Task: estimate the PBEsol result for rock-salt PbSe ((111) in-plane biaxial strain of -0.5%).
Answer: lattice constant a 6.085 angstrom, mass density 8.436 g/cm^3, mean distance to the closest neighbouring atom 3.043 angstrom, shortest Pb nearest-neighbour distance 3.043 angstrom, maximum first-shell Pb–neighbour separation r_max 3.043 angstrom and out-of-plane strain ε⊥ for the (111) orientation 0.555 %
In the lab, unstrained PbSe (Fm-3m) shows a = 6.124 Å. In the lab, unstrained PbSe (clausthalite, Fm-3m) shows a density of 8.269 g/cm³ (X-ray).

Task: estimate the PBEsol result for CuAu-ordered GaP₀.₅As₀.₅ ((001) in-plane biaxial strain of -2%).
Answer: lattice constant a 3.844 angstrom, lattice parameter c 5.645 angstrom, mass density 4.885 g/cm^3, mean distance to the closest neighbouring atom 2.369 angstrom, shortest As nearest-neighbour distance 2.415 angstrom and maximum first-shell As–neighbour separation r_max 2.415 angstrom

Q: What does PBEsol give for cubic BAs (F-43m) (at 10 GPa)?
A: The lattice constant a is 4.682 angstrom, the mass density is 5.548 g/cm^3, the mean distance to the closest neighbouring atom is 2.027 angstrom, the shortest As nearest-neighbour distance is 2.027 angstrom, the maximum first-shell As–neighbour separation r_max is 2.027 angstrom and the ΔV/V0 is -6.051 %.
In experiments on BAs (F-43m) at ambient pressure, a = 4.777 Å and the density is 5.22 g/cm³.

Q: What does PBEsol give for NiSi₃P₄ (I-42m, no. 121)?
A: The lattice constant a is 5.163 angstrom, the lattice parameter c is 10.35 angstrom, the mass density is 3.211 g/cm^3, the mean distance to the closest neighbouring atom is 2.191 angstrom, the shortest Si nearest-neighbour distance is 2.254 angstrom and the maximum first-shell Si–neighbour separation r_max is 2.279 angstrom.
Experimentally, it has a = 5.16, c = 10.35 Å (diffraction).

Task: estimate the PBE+D3(BJ) result for a vanadium substitutional on tungsten in ordered W₀.₅Mo₀.₅SSe (P-6m2, no. 187) (1 out of 4).
Answer: lattice constant a 3.214 angstrom, lattice parameter c 12.34 angstrom, doped-site bond distance d_avg, averaged over the 6 nearest neighbours 2.474 angstrom and volumetric strain based on volume per atom -0.509 %

Task: estimate the PBEsol result for a phosphorus substitutional on arsenic (P_{As}) in SrAgNiAs₂ (I-4m2, no. 119) (+2% equibiaxial strain parallel to (001), P doping level 25%).
Answer: lattice constant a 4.340 angstrom, lattice parameter c 10.11 angstrom, doped-site bond distance d_avg, averaged over the 5 nearest neighbours 2.378 angstrom and volumetric strain based on volume per atom -2.230 %

Task: estimate the PBEsol result for K₂PdC₂ (P-3m1, no. 164) (under uniaxial strain of +1% in the [0001] direction).
Answer: lattice constant a 5.082 angstrom, lattice parameter c 5.277 angstrom, mass density 2.935 g/cm^3, mean distance to the closest neighbouring atom 2.103 angstrom, shortest Pd nearest-neighbour distance 2.001 angstrom and maximum first-shell Pd–neighbour separation r_max 2.001 angstrom
As measured, unstrained K2PdC2 (P-3m1) has a = 5.076 Å (4 K, neutron powder diffraction).

Task: estimate the PBE result for CdPbS₂ (P4/mmm, no. 123) (pressurized to 6 GPa).
Answer: lattice constant a 3.971 angstrom, lattice parameter c 5.601 angstrom, mass density 7.216 g/cm^3, mean distance to the closest neighbouring atom 2.800 angstrom, shortest S nearest-neighbour distance 2.800 angstrom and maximum first-shell S–neighbour separation r_max 2.808 angstrom

Task: estimate the PBEsol result for CdAs₂ (I4₁22, no. 98) (pressurized to 1.5 GPa).
Answer: lattice constant a 7.847 angstrom, lattice parameter c 4.657 angstrom, mass density 6.075 g/cm^3, mean distance to the closest neighbouring atom 2.520 angstrom, shortest Cd nearest-neighbour distance 2.663 angstrom and maximum first-shell Cd–neighbour separation r_max 2.663 angstrom
Experiment gives CdAs2 (I4122) at ambient pressure a = 7.95, c = 4.67 Å (powder, X-ray diffraction). Experiment gives CdAs2 (tetragonal, I4122) at ambient pressure a density of 5.8 g/cm³.

Task: estimate the PBEsol result for zinc-blende Si₀.₅Ge₀.₅ (F-43m, no. 216).
Answer: lattice constant a 5.538 angstrom, mass density 3.939 g/cm^3, mean distance to the closest neighbouring atom 2.398 angstrom, shortest Ge nearest-neighbour distance 2.398 angstrom and maximum first-shell Ge–neighbour separation r_max 2.398 angstrom

Task: estimate the PBEsol result for LaPb₃ (Pm-3m, no. 221).
Answer: lattice constant a 4.880 angstrom, mass density 10.87 g/cm^3, mean distance to the closest neighbouring atom 3.451 angstrom and average distance between Pb and its 12 nearest neighbours 3.451 angstrom
Experiment gives it a = 4.903 Å (ordered Cu3Au type).

Task: estimate the PBEsol result for 211 MAX phase Ti₂AlC.
Answer: lattice constant a 3.038 angstrom, lattice parameter c 13.63 angstrom, mass density 4.108 g/cm^3 and mean distance to the closest neighbouring atom 2.285 angstrom
Experiment gives it a = 3.04, c = 13.6 Å (MAX phase) and a density of 4.1 g/cm³ (211 MAX phase).

Q: What does PBEsol give for ordered W₀.₅Mo₀.₅N (Pmm2, no. 25)?
A: The lattice constant a is 2.843 angstrom, the b-axis length is 2.849 angstrom, the lattice parameter c is 4.934 angstrom, the mass density is 12.79 g/cm^3 and the mean distance to the closest neighbouring atom is 2.159 angstrom.

Task: estimate the PBEsol result for Pt₂CuAl (P4/mmm, no. 123).
Answer: lattice constant a 3.940 angstrom, lattice parameter c 3.496 angstrom, mass density 14.71 g/cm^3 and mean distance to the closest neighbouring atom 2.634 angstrom

Task: estimate the PBEsol result for B2 MgAg.
Answer: lattice constant a 3.283 angstrom, mass density 6.205 g/cm^3, mean distance to the closest neighbouring atom 2.843 angstrom and average distance between Ag and its 8 nearest neighbours 2.843 angstrom
Experiment gives it a = 3.287 Å (CsCl type (B2)) and a density of 6.07 g/cm³ (beta', single crystal, 200 K).

Task: estimate the PBE result for In₂Ga₃N₂As₃ (Imm2, no. 44) (under uniaxial strain of -1% in the [100] direction).
Answer: lattice constant a 3.841 angstrom, b-axis length 3.883 angstrom, lattice parameter c 27.06 angstrom, mass density 5.690 g/cm^3, mean distance to the closest neighbouring atom 2.315 angstrom and shortest As nearest-neighbour distance 2.429 angstrom

Q: What does PBEsol give for AlBNP (P3m1) (+1.6% biaxial strain in the (0001) plane)?
A: The lattice constant a is 3.205 angstrom, the lattice parameter c is 5.279 angstrom, the mass density is 2.926 g/cm^3, the mean distance to the closest neighbouring atom is 1.778 angstrom, the shortest B nearest-neighbour distance is 1.595 angstrom and the maximum first-shell B–neighbour separation r_max is 1.595 angstrom.

Task: estimate the r2SCAN result for rhombohedral perovskite LaAlO₃ (pressurized to 12 GPa).
Answer: lattice constant a 5.267 angstrom, lattice parameter c 12.88 angstrom, mass density 6.886 g/cm^3, mean distance to the closest neighbouring atom 1.998 angstrom, shortest Al nearest-neighbour distance 1.864 angstrom and maximum first-shell Al–neighbour separation r_max 1.864 angstrom
Measurements on LaAlO3 (perovskite, R-3c) at ambient pressure find a = 3.791 Å (298 K, pseudo-cubic). Measurements on LaAlO3 (rhombohedral perovskite, R-3c) at ambient pressure find a density of 6.51 g/cm³.

Q: What does PBEsol give for α-CsCl (Pm-3m, no. 221)?
A: The lattice constant a is 4.071 angstrom, the mass density is 4.143 g/cm^3, the mean distance to the closest neighbouring atom is 3.526 angstrom and the d_min(Cs–any atom) is 3.526 angstrom.
Measurements on CsCl (Pm-3m) find a = 4.11 Å (CsCl type, form stable below 445 C) and a density of 3.988 g/cm³ (CsCl structure, 298 K, X-ray density, X-ray diffraction).

Task: estimate the PBEsol result for SrCd (Pm-3m, no. 221).
Answer: lattice constant a 3.980 angstrom, mass density 5.269 g/cm^3, mean distance to the closest neighbouring atom 3.447 angstrom, shortest Cd nearest-neighbour distance 3.447 angstrom and maximum first-shell Cd–neighbour separation r_max 3.447 angstrom
When it is measured, a = 4.011 Å (CsCl type).

Task: estimate the PBE result for KLaZr2O6 (P4/mmm).
Answer: lattice constant a 4.139 angstrom, lattice parameter c 8.372 angstrom, mass density 5.284 g/cm^3, mean distance to the closest neighbouring atom 2.238 angstrom and average distance between Zr and its 6 nearest neighbours 2.092 angstrom

Task: estimate the PBE result for NbWCN (Pmm2, no. 25).
Answer: lattice constant a 2.864 angstrom, b-axis length 2.947 angstrom and lattice parameter c 5.120 angstrom

Task: estimate the PBEsol result for MnBi (P6₃/mmc, no. 194).
Answer: lattice constant a 4.217 angstrom, lattice parameter c 5.631 angstrom, mass density 10.11 g/cm^3, mean distance to the closest neighbouring atom 2.812 angstrom and minimum interatomic distance 2.812 angstrom
In experiments on MnBi (P63/mmc), a = 4.3, c = 6.1 Å (NiAs type) and the density is 9.013 g/cm³ (low-temperature phase (LTP), calculated from unit cell).

Task: estimate the r2SCAN result for anti-CdI2-type Ag₂O ((0001) in-plane biaxial strain of +4.5%).
Answer: lattice constant a 3.321 angstrom, lattice parameter c 4.610 angstrom, mass density 8.740 g/cm^3, mean distance to the closest neighbouring atom 2.328 angstrom, shortest Ag nearest-neighbour distance 2.328 angstrom and maximum first-shell Ag–neighbour separation r_max 2.328 angstrom
In the lab, Ag2O (CdI2 type, P-3m1) shows a = 3.072, c = 4.941 Å (phase obtained at high temperature and pressure). In the lab, unstrained Ag2O (Pn-3m) shows a density of 7.143 g/cm³.

Q: What does PBE give for a sheet of MoSeS?
A: The lattice constant a is 3.238 angstrom, the b-axis length is 5.775 angstrom, the mean distance to the closest neighbouring atom is 2.485 angstrom, the thickness between the outermost atoms is 3.770 angstrom and the average distance between S and its 3 nearest neighbours is 2.481 angstrom.

Task: estimate the PBEsol result for ordered Sc₀.₅Ga₀.₅N (R-3m, no. 166).
Answer: lattice constant a 3.109 angstrom, lattice parameter c 14.77 angstrom, mass density 5.750 g/cm^3, mean distance to the closest neighbouring atom 2.163 angstrom, shortest Sc nearest-neighbour distance 2.203 angstrom and maximum first-shell Sc–neighbour separation r_max 2.203 angstrom

Q: What does PBEsol give for Zr₂Fe (I4/mcm, no. 140)?
A: The lattice constant a is 6.175 angstrom, the lattice parameter c is 5.651 angstrom, the mass density is 7.345 g/cm^3 and the mean distance to the closest neighbouring atom is 2.673 angstrom.
Experimentally, it has a = 6.369, c = 5.591 Å (powder X-ray diffraction).

Task: estimate the PBEsol result for GaBP2 (P3m1) (at 1.5 GPa).
Answer: lattice constant a 3.471 angstrom, lattice parameter c 5.886 angstrom, mass density 3.852 g/cm^3, mean distance to the closest neighbouring atom 2.066 angstrom, shortest Ga nearest-neighbour distance 2.239 angstrom and maximum first-shell Ga–neighbour separation r_max 2.321 angstrom

Task: estimate the r2SCAN result for cristobalite-type BAsO4 (I-4) (+1% biaxial strain in the (001) plane).
Answer: lattice constant a 4.540 angstrom, lattice parameter c 6.768 angstrom, mass density 3.564 g/cm^3, mean distance to the closest neighbouring atom 1.509 angstrom, shortest B nearest-neighbour distance 1.471 angstrom and maximum first-shell B–neighbour separation r_max 1.471 angstrom
Experimentally, unstrained BAsO4 (I-4) has a density of 3.64 g/cm³. Experimentally, unstrained BAsO4 (tetragonal, I-4) has a = 4.459, c = 6.796 Å.

Task: estimate the PBEsol result for Ti2CS (P63/mmc) (at 10 GPa).
Answer: lattice constant a 3.115 angstrom, lattice parameter c 10.99 angstrom, mass density 5.028 g/cm^3, mean distance to the closest neighbouring atom 2.192 angstrom, shortest S nearest-neighbour distance 2.436 angstrom and maximum first-shell S–neighbour separation r_max 2.436 angstrom
When Ti2CS (Ti2CS type, P63/mmc) at ambient pressure is measured, a = 3.209, c = 11.21 Å (298 K). When Ti2CS (211 MAX phase, P63/mmc) at ambient pressure is measured, the density is 4.62 g/cm³.

Q: What does PBEsol give for B2 ZrRu?
A: The lattice constant a is 3.229 angstrom, the mass density is 9.486 g/cm^3 and the mean distance to the closest neighbouring atom is 2.796 angstrom.
Measurements on it find a = 3.25 Å (CsCl type).

Task: estimate the PBEsol result for Ga₂AlNP₂ (Imm2, no. 44).
Answer: lattice constant a 3.616 angstrom, b-axis length 3.666 angstrom, lattice parameter c 15.02 angstrom, mass density 4.044 g/cm^3 and mean distance to the closest neighbouring atom 2.159 angstrom